| formula | symmetry | system | theory | remark | result | experiment |
|---|---|---|---|---|---|---|
| AlSrSi5O2N7 | P1, no. 1 | - | r2SCAN | signs depend on the cell's orientation | Pockels coefficient (r22) 3.90 pm/V; Pockels coefficient (r11) 2.64 pm/V; Pockels coefficient (r12) -2.02 pm/V; Pockels coefficient (r23) 1.79 pm/V; Pockels coefficient (r62) 1.22 pm/V; Pockels coefficient (r33) -0.87 pm/V | - |
| Zr0.5Nb0.35Ti0.15O2.175 glass | - | - | r²SCAN+rVV10 | a learned potential made the glass; this method failed its lab check; its conductivities tend to be low | Allen-Feldman thermal conductivity (100 K) 0.465 W/(m K); Allen-Feldman thermal conductivity (150 K) 0.665 W/(m K); Allen-Feldman thermal conductivity (200 K) 0.808 W/(m K); Allen-Feldman thermal conductivity (250 K) 0.910 W/(m K); Allen-Feldman thermal conductivity (400 K) 1.07 W/(m K); Allen-Feldman thermal conductivity (500 K) 1.13 W/(m K) | - |
| Na2TlBi | Fm-3m | - | HSE06 | - | computed least direct gap 0.43 eV | - |
| ZnCo2FeC | C2/m, no. 12 | - | r2SCAN | - | formation energy 0.1 eV/atom | - |
| XeF7I | I4/m, no. 87 | - | r²SCAN+rVV10 | - | shear modulus 9.8 GPa; Young's modulus 24.9 GPa; Poisson ratio 0.27; density 4.38 g/cm³; hydrostatic bulk modulus 17.7 GPa; universal anisotropy index 1.0 | density 4.05 g/cm³ (single crystal, X-ray density, X-ray diffraction) |
| Pr2Be2GeO7 | P-421m | - | r2SCAN | - | mean longitudinal polar phonon 69 meV | - |
| Sn2Zr5Ge2 | Cmce, no. 64 | - | r2SCAN | - | interband ε2 (3 eV) 15; interband ε2 (5 eV) 9.8 | - |
| Y15FeO32 | Cm, no. 8 | - | PBE0 | the magnetic order is undecided | magnetic moment 0.1 μB/atom | - |
| C5H8NO4Tl | P2_1, no. 4 | - | r²SCAN+rVV10 | - | hole mass (along b) 1.9 m_e; hole mass (along a) 4.4 m_e | - |
| Ba2YCrO6 | Fm-3m | - | r²SCAN+U | - | other spins edge below the valence band top 0.35 eV; other spins edge above the conduction band bottom 0.92 eV | - |
| ReMnSr2N4 | Pmmn, no. 59 | - | HSE06 | - | computed least direct gap 0.80 eV | - |
| PtPdIrRh | R3m, no. 160 | - | r2SCAN | - | colour CIELAB (L*) 89; colour CIELAB (a*) 0.00; colour CIELAB (b*) 3; colour CIELAB (C*) 3 | - |
| PdZrSi | Pnma, no. 62 | hole carriers | r²SCAN with spin–orbit coupling | The undoped crystal's own electrons and holes change the coefficient by 10 μV/K or more up to 10²¹ per cm³ at 300 K, up to 10²¹ at 600 K and up to 10²¹ at 900 K, and the second set's often at heavier doping and lower temperature too. Those values, of which some even have their sign reversed, hang on the overlap, and on giving electrons and holes the same relaxation time. HSE06 gives these bands no gap | highest power factor over relaxation time (300 K) 12 ×10¹⁰ W/(m K² s); highest power factor over relaxation time (600 K) 17 ×10¹⁰ W/(m K² s); highest power factor over relaxation time (900 K) 11 ×10¹⁰ W/(m K² s) | - |
| AlSc3O6 | Cmc2_1, no. 36 | - | r2SCAN | - | mean Bader charge (Sc) 2.11 e; mean Bader charge (Al) 2.54 e; mean Bader charge (O) -1.48 e | - |
| rock-salt YS | Fm-3m | - | LDA | - | isotropic shear modulus 50.7 GPa; isotropic Young's modulus 132 GPa; isotropic Poisson's ratio 0.302; elastic constant C11 278 GPa; elastic constant C12 27.8 GPa; elastic constant C13 27.8 GPa | shear modulus 48.88 GPa (NaCl type, polycrystal), Young's modulus 125.5 GPa (single crystal, isotropic average of ultrasonic single-crystal elastic constants), Poisson's ratio 0.284 (single crystal, isotropic average of ultrasonic single-crystal elastic constants), C11 250 GPa, C12 20 GPa |
| BaIn2O4 | I41/amd | - | SevenNet-l3i5 (machine-learned potential) | - | lowest optical phonon at the zone centre (negative if imaginary) 93.51 cm⁻¹ | - |
| Cr4InCoSe8 | F-43m, no. 216 | for T = 600 K | r2SCAN | - | frequency below which heat is carried in 100 nm grains (50%) 49 cm-1; frequency below which heat is carried in 100 nm grains (90%) 137 cm-1 | - |
| Imma Zn2SnO4(001) [spinel (100)] on I-42d ZnSnAs2(101) | - | - | r²SCAN+rVV10 | - | work of separation 0.964 J/m²; shortest distance across 1.85 Å | - |
| RuMnCoO6 | P4_2nm, no. 102 | - | HSE06 | - | computed band gap 0.8 eV | - |
| NaNdCu2F8 | I422 | - | r2SCAN | - | hole mass (in the ab plane) 27 m_e | - |
| Al5CoPt4 | P4/mmm, no. 123 | +3% [001]/[100] shear strain | HSE06 | - | computed band gap 0.0 eV | - |
| TiHfO4 | P-1, no. 2 | Cl at the O position (ClO), on the 2i (0.22, 0.08, 0.88) site | r²SCAN with HSE06 band edges | further charges may be stable | transition level above valence band (+1/0) 3.99 eV | - |
| Ga3In2Zn | Cm, no. 8 | - | r2SCAN | - | width of hyperbolic range 0.00 eV; mean interband ε2 from 800 to 2500 nm 85 | - |
| Zn4Te3S | P-43m | - | r2SCAN | - | bulk modulus 55 GPa | - |
| CaCrSi4O10 | P4/ncc | - | r²SCAN+U | - | energy above hull 24 meV/atom; density 2.93 g/cm³ | - |
| orthorhombic CaGe2O5 | - | Ca vacancy (VCa) | r²SCAN with HSE06 band edges | - | emission width at 300 K (electron capture at charge -1) 0.71 eV | - |
| Ga2TeSe | Pnma | sheet, 2 layers | HSE06+D3 | - | computed smallest direct gap 1.983 eV; hole mass (harmonic mean over directions) 2.129 m_e | GaTe0.5Se0.5 (alloy, monoclinic, C2/m): band gap 1.8 eV (nanostructure, photoluminescence) |
| Rh3LaP2 | C2/m, no. 12 | - | r2SCAN | - | mean Bader charge (La) 1.60 e; mean Bader charge (Rh) -0.25 e; mean Bader charge (P) -0.42 e | - |
| Fe3C-type Pd3Si | - | neutral Pd vacancy (VPd), Wyckoff position 4c at (0.01, 0.25, 0.1), Pd-rich limit | r2SCAN | - | unrelaxed formation energy 1.61 eV; change of net moment 0.0 μB | - |
| Ga3In5As8 | R3m, no. 160 | - | PBEsol | - | lowest optical phonon at the zone centre (negative if imaginary) 23.45 cm⁻¹; mean lattice thermal conductivity at 300 K 12.04 W/(m K); lattice thermal conductivity across the c axis at 300 K 12.91 W/(m K); lattice thermal conductivity along the c axis at 300 K 10.30 W/(m K); mean lattice thermal conductivity at 300 K with a single isotope of each element 12.10 W/(m K) | - |
| monolayer BiOI on ZrSiS | - | - | r²SCAN+rVV10 | - | unrelaxed work of separation 0.234 J/m²; spacing 3.512 Å; work function of the contact 4.842 eV; change of vacuum level on adding the sheet -0.065 eV | - |
| MgZnSe2 | R3m | F on Se's site, site 3a at 0 0 0.62 | r²SCAN+rVV10 with HSE06 band edges | further charges may be stable | transition level above valence band (+1/-1) 2.45 eV; transition level below conduction band (+1/-1) 0.32 eV | - |